Calculated properties

DFT (r2SCAN) predicts that Hf5S8 in R-3m, no. 166 has a states at the Fermi level per eV per atom of its element (Hf 5d) of 0.61 and a states at the Fermi level per eV per atom of its element (S 3p) of 0.086.
r2SCAN+rVV10 predicts that K2GeAs2 in Ibam, no. 72 has a bulk modulus of 24 GPa.
DFT (PBEsol) gives MnSi in Pm-3m, no. 221 a volume of 10.6 Å³ per atom. In experiments on MnSi (P213), the volume is 11.82 Å³/atom (diffraction).
AM05 gives In2AlGaSe6 in P1, no. 1 (pressure: 2 GPa) a calculated smallest direct gap of 1.056 eV.